Calculated properties

DFT-PBE predicts that AgAuF8 in C2/m has a volume of 16.1 A^3/atom. DFT (r2SCAN) predicts that La5ThAl2 in Amm2 has a volume of 30.5 A^3/atom. r2SCAN+rVV10 predicts that NbMo2NiB3 in Cmcm has a volume of 10.5 A^3/atom. r2SCAN+rVV10 gives NbO2F in P3121 (no spin) a volume of 14.9 A^3/atom. DFT (LDA) predicts that rock-salt CsH in Fm-3m has a volume of 28.2 A^3/atom. Experiment gives it a volume of 32.40 Å³/atom (diffraction). DFT (LDA) gives IrHg2 in P4/mmm a volume of 20.5 A^3/atom. r2SCAN+rVV10 gives KSn2F5 in P-1 a volume of 18.1 A^3/atom. PBE+D3(BJ) predicts that ZnO in F-43m (-2% uniaxial strain along [001]) has a volume of 12.1 A^3/atom. Experiment gives unstrained ZnO (P63mc) a volume of 11.90 Å³/atom (293 K, diffraction). DFT (LDA) predicts that CaAl2Si2 in P-3m1 has a volume of 20.1 A^3/atom. As measured, it has a volume of 21.11 Å³/atom (diffraction). DFT (r2SCAN) gives URuB4 in Cmmm a volume of 10.2 A^3/atom. vdW-DF-cx gives ThBeAlC2 in P3m1 a volume of 12.5 A^3/atom. r2SCAN+rVV10 gives Li2Ge3ON4 in Pca21 a volume of 10.9 A^3/atom. r2SCAN+rVV10 gives Ag2BaZrS4 in I-42m a volume of 24.8 A^3/atom. DFT (LDA) predicts that Ag3Ir in Pm-3m has a volume of 15.4 A^3/atom. PET-OMAD-S (machine-learned potential) predicts that YScP2O8 in I-4m2 has a volume of 11.2 A^3/atom. DFT (r2SCAN) gives Nb6SnSb in Pm-3 a volume of 18.5 A^3/atom.